Computed values

tetragonal CaCu2LaO4 (space group I4/mmm)
functional: r2SCAN
bulk modulus K: 142 GPa

tetragonal AlAs2Nb5 (space group I4/mcm)
functional: r2SCAN
bulk modulus K: 186 GPa

Hf3ZrS2Se6 (space group Pm)
functional: PET-MAD-S 1.6+D3(BJ) (machine-learned potential)
bulk modulus K: 34 GPa

hexagonal GaSc6Sn2 (space group P-62m)
functional: r2SCAN
bulk modulus K: 74 GPa

orthorhombic AuGaY2 (space group Amm2)
functional: r2SCAN
bulk modulus K: 80 GPa

rhombohedral Ag2Ir2Ni (space group R-3m)
functional: PET-OMat-S (machine-learned potential)
bulk modulus K: 181 GPa

orthorhombic CuIr6Ti5 (space group Immm)
functional: MACE-MPA-0 (machine-learned potential)
bulk modulus K: 231 GPa

tetragonal Ca2Mg (space group P4/mmm)
functional: r2SCAN
bulk modulus K: 23 GPa

hexagonal PPd6Sb2 (space group P-62m)
functional: r2SCAN
bulk modulus K: 138 GPa

monoclinic Ca2GaIrO6 (space group P2_1/c)
functional: r2SCAN
bulk modulus K: 181 GPa

tetragonal ordered K0.75Rb0.25LiTe (space group I4mm)
functional: HSE06
bulk modulus K: 20 GPa

triclinic Ba2F18Mg7 (space group P-1)
functional: r2SCAN
bulk modulus K: 78 GPa

CoZn3 (space group I4/mmm)
functional: r2SCAN
bulk modulus K: 127 GPa

triclinic B2Fe2Y (space group P-1)
functional: r2SCAN
bulk modulus K: 121 GPa

tetragonal Rh5Ru (space group P4/mmm)
functional: r2SCAN
bulk modulus K: 291 GPa

gupeiite (triiron silicide)
functional: r2SCAN
bulk modulus K: 176 GPa

NH4AlF4 (space group P42/mbc)
functional: r2SCAN+rVV10
bulk modulus K: 61 GPa

BiSb3S6 (space group Pmn21)
functional: r2SCAN+rVV10
bulk modulus K: 32 GPa

trigonal Cu5O3 (space group P-3m1)
functional: r2SCAN
bulk modulus K: 65 GPa

orthorhombic Ba2GdInSe5 (space group Cmc2_1)
functional: r2SCAN+rVV10
bulk modulus K: 40 GPa

bcc bismuth
functional: r2SCAN
bulk modulus K: 57 GPa
measured: Bi (R-3m): bulk modulus = 31.3 GPa (cast)

tetragonal Al3Co2Zn (space group P4/mmm)
functional: r2SCAN
bulk modulus K: 141 GPa

α-LiNOSi
functional: r2SCAN
bulk modulus K: 112 GPa

Zr3NbRu4 (space group Pmmm)
functional: r2SCAN
bulk modulus K: 205 GPa

trigonal CN2Zr3 (space group P-3m1)
functional: PBEsol
bulk modulus K: 257 GPa

rhombohedral Ir3La (space group R-3m)
functional: r2SCAN
bulk modulus K: 197 GPa

trigonal COTa2 (space group P3m1)
functional: MACE-MPA-0 (machine-learned potential)
bulk modulus K: 202 GPa

La2YMg3Ir2Pt (space group Amm2)
functional: r2SCAN
bulk modulus K: 86 GPa

tetragonal IrRh3 (space group I4/mmm)
functional: r2SCAN
bulk modulus K: 308 GPa

monoclinic Cu2In5Y4 (space group P2/m)
functional: r2SCAN
bulk modulus K: 66 GPa

orthorhombic dimolybdenum carbide
functional: r2SCAN+rVV10
bulk modulus K: 315 GPa
measured: bulk modulus = 307 GPa (by high-pressure x-ray diffraction)

orthorhombic AuCo2Fe2Ti (space group Imm2)
functional: EAM (force field)
bulk modulus K: 182 GPa